crystal  space group  case  method  remark  result  observed
orthorhombic Ga3P2As  C222  same cell size and shape as In3P2As  HSE  -  theoretical direct band gap 0.298 eV  -
F-43m CdSe(110) on Fm-3m PbSe(110)  -  -  r2SCAN+rVV10 with HSE06 band edges  -  E_v(CdSe) - E_v(PbSe) -0.982 eV  -
tetragonal AlZn2AgSe4  I-42m  V_Ag defect  r2SCAN with HSE06 band edges  further charges may be stable  acceptor ionization energy (0/1-) 0.28 eV; (0/1-) charge transition level below the CBM 1.93 eV  -
trigonal NbTiC  P3m1  superlattice period 3 + 3  HSE  -  theoretical band gap E_g 0.0 eV  -
orthorhombic TaAg3F8  C222  -  r2SCAN+rVV10  -  E above hull 161 meV atom⁻¹; cohesive energy 4.31 eV/atom; density ρ 5.49 g/cm^3; formation energy per atom including spin-orbit coupling -2.233 eV/atom  -
hexagonal Y3NaSiS7  P63  -  r²SCAN  -  refractive index n_⊥ for polarisation normal to c 2.494; n (E ∥ c) 2.525  -
orthorhombic Mg3Rb4H10(001) surface  Cmce  terminated by a half layer of H, with Mg beneath, from the bulk band edges  r²SCAN  -  surface electron affinity (EA) 1.2 eV  -
orthorhombic BaAl2S4 (barium thioaluminate)  Cccm  -  r2SCAN + spin-orbit coupling  -  VB spin splitting 0.00 meV; k-linear spin-splitting coefficient of the valence band 0.00 eV Å; conduction-band spin splitting Δ_c 0.00 meV; conduction-band spin-splitting coefficient α 0.00 eV Å  -
Mg2InPN4  Pmn21  -  GGA-PBEsol  -  formation energy per atom -0.8 eV/atom  -
HfO2  P42/nmc  Nb on Hf's site  r2SCAN with HSE06 band edges  -  acceptor ionization energy (0/1-) 4.37 eV; (0/1-) charge transition level below the CBM 2.00 eV  -
RbSc5Te8  C2/m  -  r2SCAN+rVV10  -  volume 31 Å3/atom  -
tetragonal ordered Mg2.5Zn0.5Pd2  P4/mmm  -  r²SCAN  -  formation energy per atom -0.6 eV/atom  -
CaP  P-62m  Si on P's site, site 2e at 0 0 0.3, in the growth that favours it most  r2SCAN with HSE06 band edges  -  E_form (E_F at midgap) 2.15 eV  -
LiCdInO3  P21/m  -  r2SCAN + spin-orbit coupling  -  VB spin splitting 0.00 meV; k-linear spin-splitting coefficient of the valence band 0.00 eV Å; conduction-band spin splitting Δ_c 0.00 meV; conduction-band spin-splitting coefficient α 0.00 eV Å  -
cubic GaNiPdHf  F-43m  -  r²SCAN  -  formation energy per atom -0.6 eV/atom  -
chalcopyrite silver aluminum sulfide  I-42d  pressure: 1.5 GPa  r2SCAN+D3(BJ)  -  lowest optical phonon frequency at Γ (imaginary shown as negative) 29.43 cm-1; direction-averaged optical dielectric constant 5.337; static refractive index n(0) averaged over directions 2.310; signed birefringence (n_ε − n_ω) -0.084  AgAlS2 (chalcopyrite, I-42d) at ambient pressure: refractive index 2.3
trigonal Hf3Sc2N4  P-3m1  neutral V_Sc defect, Sc-rich  r²SCAN  -  defect formation energy (no ionic relaxation) 5.37 eV; total moment difference (final − initial) 0.0 Bohr magnetons  -
rhombohedral CrGeTe3 (chromium germanium telluride)  R-3  -  r2SCAN+rVV10  -  ⟨ω_ph⟩ 142 cm-1; Debye temperature Θ_D based on the mean phonon frequency ⟨ω⟩ 272 K; largest phonon DOS gap 52 cm-1; zero-point energy 26.4 meV atom⁻¹; specific heat at constant volume at 298 K 0.234 kJ/(kg K)  Debye temperature 198 K (layered rhombohedral, single crystal, calorimetric, specific heat)
orthorhombic InLiF4  Pbcn  -  r2SCAN shifted to the HSE06 gap  -  a-axis refractive index at 589 nm 1.49; n (E ∥ b, λ = 589 nm) 1.50; n (E ∥ c, λ = 589 nm) 1.49  -
CuGaSe2 (101) (I-42d)/Ag3PS4 (010) (Pmn21)  -  -  r2SCAN+rVV10  -  interfacial work of separation 0.36 J m⁻²; shortest film–substrate distance 2.14 Å; potential step due to the interface dipole -0.08 eV  -
hexagonal Sn3Ir2RhSc3  P-62m  -  r²SCAN  -  theoretical E_gap with SO coupling 0.00 eV  -
cubic IrRhMgSi  F-43m  -  r²SCAN  -  450 nm reflectance 49 %; 550 nm reflectance 46 %; 633 nm reflectance 46 %; 650 nm reflectance 47 %  -
monoclinic Pt3Sr2O8  C2/m  -  r²SCAN  -  single-crystal elastic constant C46 -2.2 GPa  -
triclinic ordered Na0.25Li0.75O  P1  P1 ordered phase  DD-r2SCANH  doubtful: the cells may differ in a second way, such as a distortion that only some of them made, so their differences needn't come from the stated change  theoretical band gap E_g 6.9 eV  -
chalcopyrite zinc tin arsenide  -  -  GGA-PBEsol  -  G_H 31.97 GPa; VRH Young's modulus 81.67 GPa; elastic stiffness constant C11 88.60 GPa; elastic stiffness constant C12 47.43 GPa; elastic stiffness constant C13 46.78 GPa; elastic stiffness constant C33 90.81 GPa  Young's modulus 97.7 GPa
rhombohedral Al2Be7CuMn2  R-3m  -  r²SCAN  -  maximum local moment m_max 2.77 Bohr magnetons; μ_0M 0.00 T; absolute value of the spin polarization at E_F 0.00 %; lowest energy among non-FM spin configurations, referenced to FM -95 meV per magnetic atom  -
hexagonal V4RuS8  P63/mmc  -  HSE  -  theoretical band gap E_g 0.0 eV  -
triclinic C16H10N4  P-1  -  r2SCAN+rVV10  -  single-crystal elastic constant C44 20.4 GPa; single-crystal elastic constant C55 7.0 GPa; single-crystal elastic constant C66 6.5 GPa; single-crystal elastic constant C14 1.0 GPa; single-crystal elastic constant C15 0.6 GPa; single-crystal elastic constant C16 -2.1 GPa  -
hexagonal Cu2Rh3La  P6/mmm  -  r²SCAN  -  plasma frequency ω_p 3.11 eV; RMS Fermi velocity 2.85 ×10⁵ m/s; resistivity–mean free path product (ρλ) 15.9 ×10⁻¹⁶ Ω m²; smallest principal plasma frequency 3.11 eV; largest principal value of ω_p 3.13 eV; ρλ product along the best axis 14.8 ×10⁻¹⁶ Ω m²  -
RbZnPS4  P21/m  -  HSE  -  theoretical band gap E_g 3.2 eV  -
monoclinic Cr2SrF6  C2/m  -  r2SCAN+U  -  phonon free energy at 50 K 44 meV atom⁻¹; phonon free energy at 100 K 41 meV atom⁻¹; phonon free energy at 200 K 25 meV atom⁻¹; phonon free energy at 298 K 1 meV atom⁻¹; phonon free energy at 600 K -116 meV atom⁻¹; phonon free energy at 1000 K -328 meV atom⁻¹  -
rhombohedral Ga2Mg2Ca2Ba  R-3m  -  r²SCAN  -  imaginary dielectric function ε_2 (interband only) at 0.5 eV 20; imaginary dielectric function ε_2 (interband only) at 0.75 eV 21; imaginary dielectric function ε_2 (interband only) at 1 eV 24; imaginary dielectric function ε_2 (interband only) at 1.25 eV 19; imaginary dielectric function ε_2 (interband only) at 1.5 eV 18; imaginary dielectric function ε_2 (interband only) at 2 eV 20  -